- triclinic GaYBa2S5 (space group P-1): r2SCAN+rVV10 formation energy -2.09 eV/atom
- monoclinic VNiSe2 (space group P21/c): r2SCAN+rVV10 formation energy -0.64 eV/atom
- BaMgAg2Nb2O8 (space group P-3): DFT-HSE06 (remark: doubtful: two programs disagree under PBEsol) formation energy -2.31 eV/atom
- tetragonal Cu2Pt9Pd (space group P4/mmm): DFT-r2SCAN formation energy -0.11 eV/atom
- ZrAl (space group Pbcm): DFT-r2SCAN formation energy -0.50 eV/atom; vs experiment: ZrAl (Cmcm): formation enthalpy = -106 kJ/mol (Knudsen effusion)
- rhombohedral CdFr4P2 (space group R-3m): DFT-PBEsol formation energy -0.27 eV/atom
- ZrNbMoS5 (space group Cm): r2SCAN+rVV10 formation energy -1.38 eV/atom
- hexagonal SnAg2Sc (space group P63/mmc): DFT-r2SCAN formation energy -0.25 eV/atom